Simulation summary

crystal, space group, system, experiment, theory, remark, calculated band gap [eV]
Zr-Co-Ni-Al compound ZrCoNi2Al4, "P4/mmm, tetragonal", -, -, hybrid DFT (HSE06), -, 0.00
Cu-Au-Ga compound Cu2Au3Ga, "Cmmm, orthorhombic", -, -, DFT (r2SCAN), -, 0.00
Li3SbO4, "P2/c, monoclinic", -, -, DFT (r2SCAN), -, 4.10
La-Ag-Ga compound La4Ag3Ga, "C2/m, monoclinic", spin-paired calculation, -, DFT (r2SCAN), -, 0.00
HfZrN2IBr, P21/m, -, -, DFT (r2SCAN), -, 1.51
half-Heusler DyNiSb, -, -, band gap 0.13 eV (quoted experiment), B3LYP, 4f levels left out, 0.89
KMg(SO4)2, "P-1, triclinic", -, -, hybrid DFT (HSE06), -, 0.81
lutetium hafnium sulfide (Lu4HfS8), "C2/m, monoclinic", -, -, r2SCAN+D4, -, 1.85
zinc cobalt oxide (Zn5Co19O32), "R3m, rhombohedral", -, -, hybrid DFT (HSE06), -, 3.49
Ni-In-Ag compound Ni3In2Ag, "P6/mmm, hexagonal", -, -, hybrid DFT (HSE06), -, 0.00
elpasolite Cs2NaTbCl6, -, -, "Cs2NaTbCl6 (Fm-3m): optical gap 5.08 eV (nanostructure, UV-vis absorption)", hybrid DFT (HSE06), 4f levels left out, 6.55
ordered NaSbSe0.5S1.5, "R-3m, rhombohedral", -, -, hybrid DFT (HSE06), doubtful: the cell's symmetry or starting geometry may have kept it from a lower structure, 1.41
strontium platinum hafnium oxide (Sr2PtHfO6), "Fm-3m, cubic", -, -, DFT (r2SCAN), -, 2.37
NaCl-type SnTe, -, -, band gap 0.18 eV, DFT (r2SCAN), -, 0.13
iron telluride (FeTe), "Cmme, orthorhombic", -, -, hybrid DFT (HSE06), -, 1.11
La-Rh-Pt compound LaRh2Pt, "R-3m, rhombohedral", -, -, DFT (r2SCAN), -, 0.00
Ta3Ge5As, C2, -, -, hybrid DFT (HSE06), -, 0.00
ordered Cd0.25Zn0.75O, "P-4m2, tetragonal", under uniaxial strain of -1% in the [001] direction, "Cd0.25Zn0.75O (alloy, P63mc): band gap 2.46 eV (film, near-band-edge luminescence)", r2SCANh, -, 1.51
Sr4PbS5, I4/mmm, -, -, hybrid DFT (HSE06), -, 1.98
C6H6BrCdNO3, "P-1, triclinic", -, -, hybrid DFT (HSE06), -, 4.73
GeAs4Se7, P-3m1, -, -, hybrid DFT (HSE06), -, 0.61
K3Cu2CoF9, P4/mmm, -, -, r2SCAN+U, -, 1.67
Y2Si3N6, C2/m, -, -, DFT-PBEsol, -, 2.05
potassium thallium indium bromide (K2Tl3InBr6), "C2, monoclinic", +1.5% (001) biaxial strain, -, B3PW91, -, 3.68
Hf-Mo compound Hf2Mo, "C2/m, monoclinic", -, -, HSE12s, -, 0.00
ordered Ba0.5Sr0.5PdRh2In4, "P2/m, monoclinic", -, -, hybrid DFT (HSE06), -, 0.00
Sr2Cu0.25Pd0.75O3, "Immm, orthorhombic", random substitutional alloy, -, hybrid DFT (HSE06), -, 2.45
Rb3YTh2Te6, C2/m, -, -, r2SCAN+rVV10, -, 0.00
Sr-La-Au compound SrLa2Au, "P4mm, tetragonal", -, -, DFT (r2SCAN), -, 0.00
vanadium hafnium sulfide (VHfS4), "I-4, tetragonal", "AFM, alternating (110) planes", -, HSE12s, -, 2.24
Si4Ge2SnC, Cm, -, -, hybrid DFT (HSE06), -, 0.00
Hf-W-In compound Hf4WIn3, "P4/mmm, tetragonal", -, -, DFT (r2SCAN), -, 0.00